Computed values

Compound, Symmetry, System, Functional, Remark, Result, expt.
ScCl3, R-3, -, r²SCAN+rVV10, -, static dielectric constant ε0 6, -
CsCl-type RhAl, -, pressurized to 3 GPa, PBEsol, -, calculated bandgap 0.0 eV, -
CeSi, Cmcm, -, PBE, -, maximum local magnetic moment 0.75 μB; saturation magnetic polarisation Js 0.00 T; abs(P(EF)) 0.0 %; energy gain of the FM state over the most stable alternative spin configuration -4 meV per magnetic atom, "CeSi (orthorhombic FeB-type, Pnma): saturation moment per atom 0.875 μB (single crystal)"
La4Ac2O6Te3, I4/mmm, -, PBEsol, -, enthalpy of formation -3.0 eV atom⁻¹, -
GaAl2N3, I4/mmm, "ε_[100] = +1%, uniaxial", PBEsol, doubtful, lattice thermal conductivity parallel to c (300 K) 17.91 W/mK, -
cubic NbC, -, -, PBE, -, V/N 11 A^3/atom, volume 11.16 Å³/atom (diffraction)
GaBAs2, R3m, +0.8% biaxial strain parallel to (0001), PBEsol, -, Voigt–Reuss–Hill shear modulus 63.16 GPa; isotropic Young's modulus in the Voigt–Reuss–Hill (VRH) scheme 152.9 GPa; elastic modulus C11 166.1 GPa; elastic modulus C12 41.55 GPa; elastic modulus C13 40.34 GPa, -
zircon-type HoCrO4, -, -, r²SCAN+U, -, theoretical specific capacity for lithium insertion 47 mAh/g; V_avg for Li intercalation 2.48 V, -
ScCdGe, P63mc, -, SCAN, doubtful: it includes the strain energy of another functional's geometry, enthalpy of formation -0.4 eV atom⁻¹, -
BaGaSiH, P3m1, (0001) facet, r²SCAN+rVV10, may be polar, E_surf 0.9 J m⁻², -
Na3MgH5, P4/mbm, -, r²SCAN, -, enthalpy of formation -0.3 eV atom⁻¹, -
PtCrO4, Cmmm, -, r²SCAN+U, -, maximum local magnetic moment 2.12 μB; saturation magnetic polarisation Js 0.38 T; abs(P(EF)) 93 %; energy gain of the FM state over the most stable alternative spin configuration 22 meV per magnetic atom, -
ZrSi2, Fddd, -, PET-OMat-S (machine-learned potential), -, V/N 17 A^3/atom, ZrSi2 (Cmcm): volume 16.79 Å³/atom (diffraction)
AgAuBr4, P21/c, -, rev-vdW-DF2, -, net magnetic moment μ 0.0 μB/atom, -
CdAs2, I4122, -, PBEsol, -, V/N 25 A^3/atom, -
SeS, C2, "neutral Se-on-S antisite (site 2 of 2), 24-atom cell, S-rich", PBEsol, -, E_form -0.2 eV, -
Mg3MnO4, C2/m, -, r²SCAN, -, maximum atom-resolved spin moment 4.160 μB, -
Cs2SbBr6, Fm-3m, -, r²SCAN+rVV10, -, crystallographic density Dx 4.60 g/cm^3; ΔE vs. competing phases -32 meV/atom; cohesive energy (E_coh) 2.80 eV atom⁻¹; electronic density of states at the Fermi level N(EF) 0.38 per eV per atom, -
Rb2KTlF6, Fm-3m, -, "r²SCAN, of the electrons alone, at long wavelengths", -, refractive index 1.450; optical birefringence 0.000, -
HfPtSi, F-43m, -, r²SCAN, -, bulk elastic modulus 172 GPa, -
TiTaAl2, P4/mmm, -, PBEsol, -, V/N 16 A^3/atom, -
Zr2As3Se, P4mm, -, PBEsol with the coupling to phonons, -, Sommerfeld coefficient 3.97 mJ/(mol K²), -
perovskite SrHfS3, Pnma, -, r²SCAN, the crystal is unstable, energy change ΔE on losing sulfur as a solid 2.15 eV per S atom, -
Ba3Sc2O5Cl2, I4/mmm, temperature: 300, r²SCAN, -, "lattice thermal conductivity along the most conductive direction at 300 K (BTE, r2SCAN) 5.21 W/mK; isotropic average of the lattice thermal conductivity tensor at 300 K without isotopic disorder (phonon Boltzmann equation, r2SCAN meta-GGA) 3.91 W/mK; four-phonon contribution to the total scattering rate of heat-carrying phonons at 300 K (BTE, r2SCAN) 10 %; r2SCAN BTE mean free path Λ50 at 50% thermal conductivity accumulation at 300 K 21.5 nm", -
NaAgCl2, P4/nmm, "SL with (m, n) = (4, 4)", PBE, -, hole effective mass (harmonic mean over directions) 0.801 m_0, -
(C6H8O4)(Br2), P-1, -, r²SCAN+D4, -, crystallographic density Dx 2.00 g/cm^3; ΔE vs. competing phases 274 meV/atom, -
CuAu-ordered InGaP2, -, +2% biaxial strain parallel to (001), MACE-MPA-0 (machine-learned potential), -, strain energy 5.819 meV/atom; average in-plane stress (tensile positive) 1.901 GPa, -
ScZrTi2N5, Cm, -, HSE06, -, calculated minimum direct energy gap 2.74 eV, -
3C-SiC, -, -, PBE, -, hole effective mass (harmonic mean over directions) 0.487 m_0, hole mass 0.45 m_e (3C)
K2TaSbO6, Fm-3m, element: Sb, "r²SCAN, harmonic", -, single-axis r.m.s. atomic displacement √⟨u²⟩ of Sb at T = 298 K (r2SCAN meta-GGA) 0.045 Å, -
Au2SiP2, I-42d, -, r²SCAN, -, crystallographic density Dx 8.95 g/cm^3; ΔE vs. competing phases 140 meV/atom; cohesive energy (E_coh) 3.72 eV atom⁻¹; electronic density of states at the Fermi level N(EF) 0.01 per eV per atom, -
RuTi2C2N, P-3m1, -, PBEsol, -, N(E) within ~0.2 eV of EF 0.631 states/eV per atom; Voigt–Reuss–Hill shear modulus 130.2 GPa; isotropic Young's modulus in the Voigt–Reuss–Hill (VRH) scheme 341.3 GPa; elastic modulus C11 430.0 GPa; elastic modulus C12 232.9 GPa; elastic modulus C13 232.4 GPa, -